With DFT (r2SCAN), we obtain for a neutral missing B atom (VB) in FeB₄ (#58) (4g (0.25, 0.69, 0), boron-rich growth) a formation energy of -0.46 eV. With r²SCAN+rVV10 with HSE06 band edges, we obtain for S on Se's site in Ge4Se9 (Pca21) (site 4a at 0.18 0.54 0.81, in the growth that favours it most) a formation energy with Fermi level in mid gap of -0.02 eV. With DFT (r2SCAN), we obtain for MnP-type IrSi (Pnma) a colour CIELAB (L*) of 67, a colour CIELAB (a*) of 1, a colour CIELAB (b*) of -6 and a colour CIELAB (C*) of 6. With DFT (PBEsol), we obtain for Mn2FeSn (F-43m) (remark: doubtful) a density of states within about 0.2 eV of the Fermi level of 0.468 states/eV per atom, a mean Fermi velocity of 1.612 10⁵ m/s, a spin polarisation near the Fermi level of 85.99 %, a shear modulus (Hill average) of 82.90 GPa, a Young's modulus (Hill average) of 211.1 GPa and an elastic constant C11 of 213.2 GPa. With DFT (r2SCAN), we obtain for V₂Ga₅ (#127) a volume of 15.4 Å³/atom. In experiments on V2Ga5 (P4/mbm), the volume is 15.47 Å³/atom (diffraction). With r²SCAN+U+rVV10, we obtain for In₂VCl₂F₂ (#12) a mean electron effective mass of 0.65 m_e. With DFT (r2SCAN), we obtain for MgO (#194) (at T = 600 K) a frequency below which heat is carried in 100 nm grains (50%) of 258 cm-1 and a frequency below which heat is carried in 100 nm grains (90%) of 418 cm-1. With DFT (r2SCAN), we obtain for the (001) B31 NiSi surface (slab thickness = 5.5 Å) a work function of 4.35 eV. Measurements on NiSi (Pnma) find a work function of 4.7 eV. Calculations on ordered Mg₀.₅Zn₀.₂₅Cd₀.₂₅O (#12) with DFT (PBEsol) yield a formation energy of -1.98 eV/atom. Calculations on Mg3HgS4 (P-43m) with GW (G0W0 from r²SCAN) yield a theoretical band gap of 3.64 eV. With r²SCAN+rVV10, we obtain for Ba₂Zn₂As₃ (#12) (at T = 300 K) a cubic forces at classical thermal displacements percent of harmonic of 22, a four phonon percent of heat carrying phonons scattering of 7 and a tunnelling percent of conductivity of 9. With DFT (r2SCAN), we obtain for Ca₃Co(CN)₃ (#176) (at T = 300 K) a cubic forces at classical thermal displacements percent of harmonic of 17.